{"formula": "RuV₂O₅", "sg": "P2/c", "xc": "HSE06 hybrid DFT", "V/N [Å³ per atom]": 10.3}
{"formula": "Pt₅Zn₄Ga", "sg": "P4/mmm", "xc": "r2SCAN meta-GGA", "V/N [Å³ per atom]": 14.3}
{"formula": "Si₂Ge₃C", "sg": "Imm2", "case": "pressurized to 10 GPa", "xc": "MS-B86bl", "remark": "doubtful: the cell isn't fully relaxed", "V/N [Å³ per atom]": 16.5}
{"formula": "C₁₄H₁₆Ag₂N₆O₈", "sg": "P1̄", "xc": "HSE06+D3(BJ)", "V/N [Å³ per atom]": 10.1, "lab value": "volume = 10.18 Å³/atom (153 K, diffraction)"}
{"formula": "AuNi₅Sn₂", "sg": "I4/mmm", "xc": "LAK", "V/N [Å³ per atom]": 14.2}
{"formula": "ditantalum pentoxide (Ta₂O₅)", "sg": "Pmmn", "case": "(001) plane strained biaxially by -1%", "xc": "TM", "V/N [Å³ per atom]": 13.8, "lab value": "unstrained Ta2O5 (Pmmm): volume = 12.73 Å³/atom (diffraction)"}
{"formula": "InAu3Sn", "sg": "Pmmn", "xc": "PET-OMat-S (machine-learned potential)", "V/N [Å³ per atom]": 22.0}
{"formula": "CrMnIr₂", "sg": "P4/mmm", "xc": "r2SCAN meta-GGA", "V/N [Å³ per atom]": 13.6}
{"formula": "barium fluorozirconate (BaZrF₆)", "sg": "Fm3̄m", "xc": "HSE06 hybrid DFT", "V/N [Å³ per atom]": 24.4, "lab value": "BaZrF6 (Cmme): volume = 15.02 Å³/atom (293 K, diffraction)"}
{"formula": "RhPd", "sg": "P3̄m1", "xc": "r2SCAN meta-GGA", "V/N [Å³ per atom]": 14.4}
{"formula": "CaAlGa₃O₇", "sg": "P1", "case": "uniaxial strain ε = +2% along [010]", "xc": "DFT (PBEsol)", "remark": "doubtful: the cell isn't fully relaxed", "V/N [Å³ per atom]": 13.3}
{"formula": "Hf₂CuN", "sg": "Cmcm", "xc": "r2SCAN meta-GGA", "V/N [Å³ per atom]": 14.4}